Task: estimate the PBE+D4 result for B2AsSb (space group P-4m2) (+1.2% equibiaxial strain in (001)).
Answer: lowest q = 0 optical phonon frequency ν_opt (minus sign if imaginary) 154.4 cm^-1

Task: estimate the PBE+D3(BJ) result for an isolated sheet of SnSSe (space group P63mc) (2 ML).
Answer: cleaving energy 0.4 J/m²

Q: What does LDA give for ordered Nb0.5Ta0.5 (space group Pm-3m)?
A: The volume per atom is 17 Å^3/atom.

Q: What does r²SCAN+rVV10 give for KCoS2(10-10) surface (space group P-3m1) (spin-unpolarized)?
A: The surface ionization energy is 2.8 eV.

Q: What does MACE-MPA-0 (machine-learned potential) give for Si3C2Ge (space group P3m1)?
A: The ΔE_f is 0.4 eV per atom.

Q: What does r²SCAN+rVV10 give for Na3SrAu (space group Pmmn)?
A: The ΔE_f is -0.3 eV per atom.

Q: What does r²SCAN+U give for VF3 (vanadium(III) fluoride) (space group Cmcm)?
A: The net spin moment is 0.5 μB/atom.

Q: What does Boltzmann equation in PET-MAD, on a structure that the potential relaxed and DFT didn't give for BaMg2Bi2 (space group P-3m1) (temperature: 300)?
A: The average κ_L at 300 K (MLIP, BTE) is 4.96 W/m-K, the highest principal lattice thermal conductivity at 300 K from the Peierls–Boltzmann equation with a machine-learned force field is 5.00 W/m-K, the κ_L along the lowest-κ direction at 300 K (MLIP, BTE) is 4.93 W/m-K, the κ_L,max/κ_L,min at 300 K (MLIP, BTE) is 1.01, the orientation-averaged phonon thermal conductivity at 300 K excluding phonon-isotope scattering (BTE with MLIP force constants) is 5.00 W/m-K and the average phonon broadening relative to mode frequency at 300 K from the BTE with a machine-learning force field is 0.9 %.

Task: estimate the G0W0@r²SCAN result for IrPS (space group P213) (start: r²SCAN).
Answer: minimum direct band gap E_g (G0W0 on r2SCAN) 3.16 eV and r2SCAN-based G0W0 direct–fundamental gap difference 0.68 eV

Task: estimate the PBE result for rhombohedral aluminum carbide.
Answer: volume per atom 12 Å^3/atom
As measured, Al4C3 (R-3m) has a volume of 11.42 Å³/atom (diffraction).

Q: What does r²SCAN+rVV10 give for Na2DyCl5 (space group P21/c)?
A: The calculated density is 3.00 g/cm³.

Task: estimate the optB86b-vdW result for Os3O3Br4Cl2 (space group Immm).
Answer: net spin moment 0.0 μB/atom